Task: estimate the r²SCAN result for the tin tantalum niobium oxide SnTaNbO6 (P-31c, trigonal).
Answer: electric field gradient V_zz at Sn -1.90 ×10²¹ V/m², Sn quadrupolar asymmetry parameter η_Q 0.00, electric field gradient V_zz at Ta 4.07 ×10²¹ V/m², Ta quadrupolar asymmetry parameter η_Q 0.00, modulus of the tantalum nuclear quadrupole coupling e²Qq/h 312 MHz and highest-frequency Ta NQR line 66.9 MHz

Q: What does the study of a defect (r2SCAN, against HSE06's band edges) give for copper at an interstitial site in Lu2Ge2O7 (P41212, tetragonal)?
A: The defect formation energy for a midgap Fermi level, minimized over the allowed atomic chemical potentials is 1.68 eV and the interstitial incorporation energy of copper from its elemental phase, with the Fermi level at the centre of the band gap is 1.68 eV.

Task: estimate the HSE06 result for defect chalcopyrite ZnGa2Te4 (I-4, tetragonal).
Answer: Heyd–Scuseria–Ernzerhof (HSE06) bulk modulus B 32 GPa, G_HSE06 21 GPa and modulus of elasticity (HSE06) 52 GPa
In experiments on ZnGa2Te4 (alloy, I-42m), the bulk modulus is 39.8 GPa (295 K, diamond-anvil X-ray diffraction to 12.1 GPa).

Q: What does r2SCAN+rVV10 give for the rubidium protactinium selenide Rb3PaSe4 (Cmmm, orthorhombic)?
A: The closest Pa–Se contact distance is 2.68 angstrom and the closest Rb–Se contact distance is 3.31 angstrom.

Q: What does HSE06 give for the calcium yttrium aluminum oxide CaYAl3O7 (P21, monoclinic)?
A: The electronic contribution to the dielectric constant is 2.97, the refraction index is 1.72, the birefringence magnitude is 0.010, the reflectance R (hν < E_g) is 0.070 and the electronic polarisability is 14.1 Å³ per formula unit.

Task: estimate the HSE06 result for a neutral vacancy on the zinc sublattice (site 2 of 3) in Zn6S5Se (P31m, trigonal) (36 atoms/cell).
Answer: theoretical largest energy gap near the Fermi level 2.617 eV, theoretical HOMO-LUMO energy gap ΔE_HL 0.000 eV, total spin moment per cell 1.999 μ_B and maximum spin magnetic moment on a single atom 0.410 μ_B

Q: What does HSE06 give for interstitial Sr in Sr3Ga2O6 (I4/mmm) (remark: further charges may be stable)?
A: The charge-state transition level (1+/2+) referenced to the VBM is 2.76 eV, the charge-state transition level (1+/2+) under the CBM is 0.09 eV, the charge-state transition level (0/1+) referenced to the VBM is 2.83 eV and the charge-state transition level (0/1+) under the CBM is 0.02 eV.

Q: What does LDA give for the mercury indium bromide HgInBr (F-43m, cubic)?
A: The hole conductivity effective mass (directional harmonic mean) is 0.226 mₑ.

Task: estimate the r²SCAN result for the Ti-Mn-Al compound TiMn6Al5 (Immm, orthorhombic).
Answer: average volume per atom 14.3 Å3/atom

Task: estimate the r2SCAN+rVV10 with HSE06 band edges result for Ia-3 Lu2O3(110) on F-43m CdSe(110).
Answer: valence band lineup (Lu2O3 measured from CdSe) -1.33 eV and conduction band lineup (Lu2O3 measured from CdSe) 3.00 eV

Q: What does PET-OMAD-S (machine-learned potential) give for ordered In0.2Ga0.8N (I-4, tetragonal)?
A: The VRH shear modulus G is 83.51 GPa, the Hill Young's modulus E_H is 214.9 GPa, the elastic constant C11 is 258.4 GPa, the elastic constant C12 is 110.5 GPa, the elastic constant C13 is 134.4 GPa and the elastic constant C33 is 238.2 GPa.

Task: estimate the r²SCAN result for the lanthanum platinum gallium silicide La2Pt3GaSi4 (P-4m2, tetragonal).
Answer: average volume per atom 18.4 Å3/atom

Q: What does r²SCAN give for Sr2Ag6Zn (P-3m1)?
A: The electric field gradient V_zz at Sr is 0.16 ×10²¹ V/m², the Sr quadrupolar asymmetry parameter η_Q is 0.00, the modulus of the strontium nuclear quadrupole coupling e²Qq/h is 1.16 MHz, the highest-frequency Sr NQR line is 0.193 MHz, the electric field gradient V_zz at Ag is -5.97 ×10²¹ V/m² and the Ag quadrupolar asymmetry parameter η_Q is 0.95.

Q: What does r²SCAN give for the lanthanum scandium germanide La3ScGe2 (Immm, orthorhombic)?
A: The occupation n_4s per Ge atom is 1.4, the centre of gravity of the occupied Ge 4s states with respect to the Fermi energy is -7.90 eV, the occupation n_4p per Ge atom is 3.1 and the centre of gravity of the occupied Ge 4p states with respect to the Fermi energy is -1.74 eV.

Task: estimate the r²SCAN result for the copper silicide Cu4Si (I4/m, tetragonal).
Answer: formation energy -0.05 eV atom⁻¹

Q: What does PET-OMat-S (machine-learned potential) give for Sc6In3PN2 (C2/m) (remark: without LO-TO splitting)?
A: The highest-frequency Γ mode without LO–TO splitting is 442 1/cm.

Q: What does r²SCAN give for Zr 3d core electrons in Cs2Zr(IO3)6 (R-3, rhombohedral) (reference: zirconium, in space group 194)?
A: The binding energy below the valence band edge is 180.14 eV, the core-level binding energy shift is 1.34 eV, the initial-state component of the XPS chemical shift is -0.85 eV and the final-state part of the XPS binding energy shift is 2.19 eV.

Task: estimate the GGA-PBEsol result for neutral silver on the gold site (site 4 of 5) in Au-Ag-Al compound Au14AgAl (P4/mmm, tetragonal) (32 atoms/cell).
Answer: density of states within about 0.4 eV of the Fermi energy 0.299 states/eV per atom

Q: What does r²SCAN give for a neutral vacancy on the nickel sublattice in palladium nickel silicide Pd3NiSi4 (Pm, monoclinic) (32-atom supercell, referenced to the pure elements)?
A: The energy of formation is 1.84 eV.

Task: estimate the r2SCAN+rVV10 result for La8P3SeS4 (R-3m, rhombohedral).
Answer: ε′(633 nm) 2.2 and imaginary relative permittivity (2nk) at 633 nm 1.1

Task: estimate the r²SCAN result for the Sc-Mn-Co compound Sc5MnCo6 (Immm, orthorhombic).
Answer: density of states at the Fermi energy 0.41 per eV per atom

Q: What does r²SCAN give for FePd6Cu5 (Cmmm)?
A: The magnetic moment is 0.37 Bohr magnetons per atom.

Q: What does r2SCAN+rVV10 give for La6Bi3AsTe2 (C2/m, monoclinic)?
A: The La 5d PDOS at E_F (states/eV/La atom) is 0.57, the La 4f PDOS at E_F (states/eV/La atom) is 0.091, the Bi 6s PDOS at E_F (states/eV/Bi atom) is 0.002, the Bi 6p PDOS at E_F (states/eV/Bi atom) is 0.090, the As 4s PDOS at E_F (states/eV/As atom) is 0.002 and the As 4p PDOS at E_F (states/eV/As atom) is 0.057.

Task: estimate the r2SCAN+SOC result for K4Cu2SbAs (Amm2, orthorhombic).
Answer: spin-orbit-induced spin splitting in the valence band 0.00 meV, spin splitting Δ_CB 0.00 meV and conduction-band spin-splitting constant α 0.14 eV Å